r²SCAN run on Sn2SrO5 (Cmcm, orthorhombic) finished: volume = 13.7 Å³/atom
r²SCAN run on CoMnPrSi2 (I-4m2, tetragonal) finished: volume = 16.7 Å³/atom
r2SCAN+rVV10 run on Pd3Ag3Te8 (R-3m, rhombohedral) finished: volume = 27.0 Å³/atom
MACE-MPA-0 (machine-learned potential) run on Pb4CdZnSr4O2S12 (P-4, tetragonal) finished: volume = 26.7 Å³/atom
MS0 run on AcLi3Sb2 (P-3m1, trigonal) finished: volume = 24.0 Å³/atom
r²SCAN run on LiCaAl3N4 (I41/a) finished: volume = 11.1 Å³/atom [experiment: volume 11.13 Å³/atom (293 K, diffraction)]
r²SCAN run on MgYLa2 (I4/mmm, tetragonal) finished: volume = 33.8 Å³/atom
PET-OMat-S (machine-learned potential) run on In5GaAs3Sb3 (Pmm2, orthorhombic), +3.6% uniaxial strain along [100] finished: volume = 32.4 Å³/atom
r²SCAN run on SiC (silicon carbide) (Imm2, orthorhombic), +1.6% biaxial strain in the (100) plane finished: volume = 11.2 Å³/atom [experiment: unstrained SiC (R3m): volume 10.33 Å³/atom (diffraction)]
HSE06 run on Ni2Co4WMo (Cmmm, orthorhombic), +2.4% biaxial strain in the (010) plane finished: volume = 11.5 Å³/atom
r²SCAN run on LaSc2P3 (P-3m1) finished: volume = 21.6 Å³/atom
TPSS run on CaF2-type Ga2Pt, +1% uniaxial strain along [001] finished: volume = 17.6 Å³/atom [experiment: unstrained Ga2Pt (Fm-3m): volume 17.21 Å³/atom (diffraction)]